Simulation summary

Task: estimate the r²SCAN shifted to the HSE06 gap+SOC result for K2BiI5O15 (Aem2, no. 39).
Answer: refractive index in the long-wavelength limit 2.00, electronic contribution to the dielectric constant 3.98, index of refraction at 589 nm 2.06, long-wavelength Δn 0.040, Δn at 589 nm 0.047 and V-number 21

Experimentally, Pb2IO7P (P21/c) has a volume of 15.01 Å³/atom (293 K, diffraction).
Q: What does DFT-r2SCAN give for Pb2IO7P (P21/c, no. 14)?
A: The mean atomic volume is 15 Å³ per atom.

Task: estimate the Boltzmann equation in r²SCAN result for hexagonal YGaO3 (P63cm).
Answer: r2SCAN BTE coherent share of κ_lat at 300 K 6.83 %, κL anisotropy (max/min) at 300 K from the r²SCAN phonon BTE 1.54, κ_lat along the lowest-conductivity axis (T = 300 K, BTE, r²SCAN) 9.55 W/(m K), average phonon linewidth-to-frequency ratio at 300 K from the Boltzmann transport equation with r2SCAN 2.78 % and average lattice thermal conductivity at 300 K (r2SCAN) 11.3 W/(m K)

Q: What does DFT-r2SCAN give for barium zincate (Cmcm, no. 63) (600 K)?
A: The median mean free path of heat carriers is 12 nm, the median group speed of heat-conducting phonon modes is 2.5 km s⁻¹ and the median lifetime of heat-carrying phonons is 4.8 ps.

Task: estimate the DFT-r2SCAN result for niobium diantimonide (I4/mcm, no. 140).
Answer: theoretical Eg 0.0 eV

Q: What does r²SCAN+rVV10 give for CuBa2 (C2/m, no. 12)?
A: The crystal density is 4.30 g/cc.

Q: What does HSE06+SOC give for Ag2CdSnTe2Se2 (Fmm2)?
A: The CBM effective mass is 0.09 m₀.

Task: estimate the DFT-r2SCAN result for CuSmSb2 (P4/nmm, no. 129).
Answer: average Sm Bader charge 1.54 e, average Cu Bader charge -0.09 e and average Sb Bader charge -0.73 e

In experiments on Fe2Na2OSe2 (I4/mmm), the ordered moment is 3 μB (powder, for Fe, 57Fe Mössbauer hyperfine field extrapolated to 0 K).
Q: What does DFT (LDA) give for Fe2Na2OSe2 (I4/mmm, no. 139) (90° spiral magnetic order)?
A: The highest spin moment of any atom is 2.248 Bohr magnetons.

Task: estimate the DFT-r2SCAN result for a neutral O vacancy in Cu6SnO8 (Fm-3m) (O-rich).
Answer: defect formation energy 2.6 eV

Task: estimate the r²SCAN+rVV10 result for K2NaGaP2 (Ibam).
Answer: vibrational free energy F_vib at T = 50 K 31 meV atom⁻¹, vibrational free energy F_vib at T = 100 K 27 meV atom⁻¹, vibrational free energy F_vib at T = 200 K 8 meV atom⁻¹, vibrational free energy F_vib at T = 298 K -22 meV atom⁻¹, vibrational free energy F_vib at T = 600 K -156 meV atom⁻¹ and vibrational free energy F_vib at T = 1000 K -394 meV atom⁻¹

Q: What does DFT-r2SCAN give for Pd14MnTi (P4/mmm, no. 123)?
A: The size of the Mn NMR quadrupolar coupling CQ is 0.390 MHz and the highest NQR transition frequency for Mn is 0.117 MHz.

Task: estimate the DFT-r2SCAN result for NbTa2Ti (F-43m, no. 216).
Answer: magnitude of the Ti spin magnetic moment with spin-orbit coupling 0.72 Bohr magnetons, magnitude of the Ta spin magnetic moment with spin-orbit coupling 0.18 Bohr magnetons and total spin magnetic moment with spin-orbit coupling 1.17 μB per formula unit

Q: What does DFT-r2SCAN give for NaZnF3 (Pnma)?
A: The effective mass of electrons along the crystallographic a axis is 0.50 m₀, the electron effective mass along the b axis is 0.50 m₀ and the c-axis electron effective mass is 0.51 m₀.

Task: estimate the r²SCAN+rVV10 result for Pr4TlTe3 (I4/mmm, no. 139).
Answer: mean atomic volume 33 Å³ per atom

Q: What does r²SCAN+rVV10 give for AuSn(10-11) covered by RuAl(100)?
A: The work of separation is 3.95 J m-2, the closest atomic contact across the interface is 2.61 Å and the contact potential difference Φ(RuAl) − Φ(AuSn) is 0.25 eV.

Q: What does r²SCAN+rVV10 with HSE06 band edges give for a K vacancy (V_K) in K2GeSe3 (P-1, no. 2) (Wyckoff 2i, x = 0.1, y = 0.2, z = 0.12, growth conditions giving the defect its lowest formation energy) (remark: further charges may be stable)?
A: The defect formation energy at the valence band maximum (q = 0) is 1.21 eV and the defect formation energy at the valence band maximum (q = -1) is 2.09 eV.

Q: What does DFT-r2SCAN give for Be2OsFe2Si3 (P4/mmm, no. 123)?
A: The net magnetic moment μ is 0.0 μ_B/atom.

Task: estimate the DFT-r2SCAN result for ZrSi2C3 (Imm2, no. 44) (lattice fixed to that of TiSi2C3).
Answer: lowest optical phonon frequency at Γ (imaginary shown as negative) 168.6 cm⁻¹

Task: estimate the r²SCAN+rVV10 result for C16H24N2NiO14S2 (P-1).
Answer: shortest Ni–O bond length 2.02 Å

Q: What does DFT-HSE06 give for Ga on Ge's site next to Si on Ge's site in diamond-cubic Ge (Fd-3m)?
A: The total magnetic moment in charge state -1 is 0 Bohr magnetons.

Task: estimate the DFT-r2SCAN result for AlRh4Fe2Mg (P4/mmm, no. 123).
Answer: average Mg Bader charge 1.60 e, average Fe Bader charge 0.66 e, average Rh Bader charge -1.22 e and average Al Bader charge 1.97 e

Task: estimate the DFT-r2SCAN result for OsNa4H6 (R-3c, no. 167).
Answer: average on-site force constant of Na 45 N/m, average on-site force constant of Os 439 N/m and average on-site force constant of H 74 N/m

Q: What does DFT-r2SCAN give for AlRh3Sc2 (P4/mmm, no. 123)?
A: The 3d orbital population per Sc atom (occupied states) is 1.8, the occupied Sc 3d band centre relative to EF is -2.84 eV, the 4d orbital population per Rh atom (occupied states) is 8.4, the occupied Rh 4d band centre relative to EF is -3.07 eV, the 3p orbital population per Al atom (occupied states) is 2.1 and the occupied Al 3p band centre relative to EF is -4.06 eV.

Q: What does DFT-r2SCAN give for Ru4MoSc3 (P4/mmm, no. 123)?
A: The optical dielectric constant (real part, 633 nm) is -1.5 and the imaginary part of the dielectric function at 633 nm is 25.

Experimentally, AgCNS (C2/c) has a band gap of 3.4 eV (powder, nanostructure, diffuse reflectance).
Q: What does LAK give for AgCNS (Cm, no. 8)?
A: The theoretical Eg is 2.5 eV.

Q: What does r²SCAN+rVV10 give for C22H26CuF6N6O2Si (P-1, no. 2)?
A: The Js is 0.020 T.

Q: What does HSE06+SOC give for ordered CuIn0.5Al0.5Te2 (I-42m, no. 121)?
A: The undoped Seebeck coefficient at 600 K is -346 μV K⁻¹ and the undoped Seebeck coefficient at 900 K is -233 μV K⁻¹.

Q: What does DFT-r2SCAN give for Ni3Fe (Imm2, no. 44)?
A: The ⟨ε2^inter⟩ (800–2500 nm) is 33.

Task: estimate the DFT-r2SCAN result for MoTi2N3 (P4/mmm, no. 123) (remark: doubtful: the cell and its end members may not have kept one structure).
Answer: ΔE_mix vs. Pm-3m MoN and Pm-3m TiN -24.35 meV atom⁻¹

Q: What does DFT-r2SCAN give for In3Sr (P63/mmc, no. 194)?
A: The electronic density of states at the Fermi level N(EF) is 0.57 per eV per atom.

Q: What does DFT-r2SCAN give for Zn2Ir7Y3 (R-3m, no. 166)?
A: The C11 is 331 GPa, the C12 is 151 GPa, the C13 is 125 GPa, the C33 is 349 GPa, the C44 is 57.4 GPa and the C14 is 13.1 GPa.